Compound  Symmetry  Case  lab value  Method  Remark  Result
Mg3WRh4 intermetallic  I4/mmm  -  -  PBEsol  -  theoretical band gap 0.00 eV
Cu2ZnICl3  Cm  -  -  HSE06  -  volume 25.1 Å³/atom
Zn3BeTe4 (zinc beryllium telluride)  P6_3mc  P_Te defect  -  the study of a defect (r2SCAN+rVV10, against HSE06's band edges)  -  defect's formation energy in mid-gap, under the growth that favours it -0.08 eV
Mg4Nb2O9 (magnesium niobium oxide)  P321  P321 configuration, 8% heteroatomic pairs  Mg4Nb2O9 (P-3c1): volume = 10.79 Å³/atom (diffraction)  r²SCAN  -  volume 10.8 Å³/atom
AgH4C2N3S2  P2_1/c  -  -  evGW0@r2SCAN  -  theoretical smallest direct gap 4.448 eV
Cs2MoBr5Cl  Fmm2  -  -  r2SCAN+U+rVV10  -  electron density of states mass 2.7 m_e; effective density of conduction states at 300 K 1.1e+20 per cm³; distance to the next conduction band of its spin 1.25 eV; hole mass 2.9 m_e; hole density of states mass 4.5 m_e; effective density of valence states at 300 K 2.4e+20 per cm³
RbGdZnS3 (rubidium gadolinium zinc sulfide)  Cmcm  -  -  r2SCAN+rVV10  -  distance to the next valence band of its spin 0.00 eV
RaP2O6  P-31m  -  -  r²SCAN  -  bulk modulus 147 GPa
gold monosulfide  C2/m  -  -  HSE06 with spin–orbit coupling  -  undoped conductivity over relaxation time (best conducting, 600 K) 0.00093 ×10¹⁸ per Ω m s; undoped conductivity over relaxation time (best conducting, 900 K) 0.041 ×10¹⁸ per Ω m s; undoped conductivity over relaxation time (second, 600 K) 0.00078 ×10¹⁸ per Ω m s; undoped conductivity over relaxation time (second, 900 K) 0.036 ×10¹⁸ per Ω m s; undoped conductivity over relaxation time (third, 600 K) 0.00016 ×10¹⁸ per Ω m s; undoped conductivity over relaxation time (third, 900 K) 0.0090 ×10¹⁸ per Ω m s
K3Co12Ge2As34  C2/m  -  -  r²SCAN  -  bulk modulus 118 GPa
Na2Ni3Ge5 (sodium nickel germanide)  Ibam  (100)-oriented surface, spin polarisation off  -  r2SCAN+rVV10  -  work function 2.95 eV
HgF2  P42/mnm  -  -  HSE06  -  theoretical band gap 2.08 eV
YNi2 intermetallic  P6/mmm  (11-22)-oriented surface, spin polarisation off  -  LDA  -  surface energy 1.70 J/m2
BiBrTe/antimonene bilayer  -  -  -  HSE06 with r2SCAN's spin-orbit shift  -  theoretical lower sheet's gap 1.47 eV; theoretical upper sheet's gap 1.41 eV
K2Ge(IO3)6  R-3  for T = 600 K  -  r²SCAN  -  frequency below which heat is carried (50%) 38 cm-1; frequency below which heat is carried (90%) 200 cm-1
KSrReH9 (potassium strontium rhenium hydride)  Pnma  -  -  r²SCAN  -  plasma frequency 1.01 eV; rms Fermi velocity 1.94 ×10⁵ m/s; resistivity times mean free path 99.1 ×10⁻¹⁶ Ω m²; lowest plasma frequency 0.66 eV; highest plasma frequency 1.46 eV; resistivity times mean free path along best axis 48.6 ×10⁻¹⁶ Ω m²
LiPbUCl6  P-31c  -  -  r2SCAN+U  -  mean Bader charge (Li) 0.92 e; mean Bader charge (Pb) 1.38 e; mean Bader charge (U) 2.15 e; mean Bader charge (Cl) -0.74 e
tetragonal Sr2ZnMoO6  -  F_O defect, 8h site at (0.22, 0.3, 0)  -  r2SCAN with HSE06 band edges  further charges may be stable  zero phonon line (hole capture at charge 0) 3.04 eV; relaxation energy (hole capture at charge 0) 0.80 eV; mean phonon energy (hole capture at charge 0) 76 meV; lower bound on the Huang Rhys factor (hole capture at charge 0) 10.6; classical barrier to nonradiative capture (hole capture at charge 0) 1.56 eV; emission peak if radiative (hole capture at charge 0) 2.23 eV
Mo3RhB3 (molybdenum rhodium boride)  Cmcm  -  -  r²SCAN  -  colour CIELAB (L*) 82; colour CIELAB (a*) 2; colour CIELAB (b*) 5; colour CIELAB (C*) 5
MgCu2SiTe3Se  Cm  -  -  r²SCAN  doubtful  mean electron effective mass 0.35 m_e
SrAg9Bi2 intermetallic  R-3m  -  -  r²SCAN  -  colour CIELAB (L*) 84; colour CIELAB (a*) 0.00; colour CIELAB (b*) 10; colour CIELAB (C*) 10
CeCdSn2  P4/mmm  -  -  r²SCAN  -  field gradient Vzz (Cd) 3.44 ×10²¹ V/m²; field gradient's asymmetry (Cd) 0.05; field gradient Vzz (Sn) 21.6 ×10²¹ V/m²; field gradient's asymmetry (Sn) 0.36
TaRu5Si4 (tantalum ruthenium silicide)  P4/mmm  -  -  r²SCAN  metallic, and in good metals electrons carry most of the heat  bulk over shear modulus 2.78; longitudinal sound speed 6.33 km/s; transverse sound speed 3.12 km/s; mean sound speed 3.50 km/s; Debye temperature 444 K; minimum lattice thermal conductivity 1.3 W/(m K)
V2(OH)2BrCl  P3m1  -  -  r2SCAN+U+rVV10  -  theoretical least direct gap 2.96 eV